Simulation summary

When Hf2AlSi2 (Immm) (+0.8% biaxial strain in the (010) plane) is calculated with GGA-PBEsol, the V/N is 17 Å^3/atom. We ran r²SCAN on NiIr3B3 (R-3) and found that its V/N is 11 Å^3/atom. When Al2Hf6Pt (P-62m) is calculated with GGA-PBEsol, the V/N is 20 Å^3/atom. When Bi6S2Te7 (C2/m) (-1.5% isotropic strain within the (100) plane) is calculated with GFN1-xTB (tight binding), the V/N is 28 Å^3/atom. We ran r²SCAN on GeMnN3Zr (P6_3mc) and found that its V/N is 12 Å^3/atom. When InNbO3 (Fd-3m) is calculated with HSE, the V/N is 15 Å^3/atom. When antiperovskite GeOSr3 (Pnma) is calculated with HSEsol, the V/N is 25 Å^3/atom. Measurements on GeOSr3 (Pnma) find a volume of 25.73 Å³/atom (diffraction). When BaYTe2 (P4/mmm) is calculated with GGA-PBEsol, the V/N is 34 Å^3/atom. We ran r²SCAN+rVV10 on Cs2PaS3 (C2/m) and found that its V/N is 33 Å^3/atom. We ran r²SCAN on K3Sm2HoO6 (C2/m) and found that its V/N is 17 Å^3/atom. When Mg2Sc3 (R-3m) is calculated with r²SCAN, the V/N is 24 Å^3/atom. We ran HSE on RbOsF6 (R-3m) and found that its V/N is 17 Å^3/atom.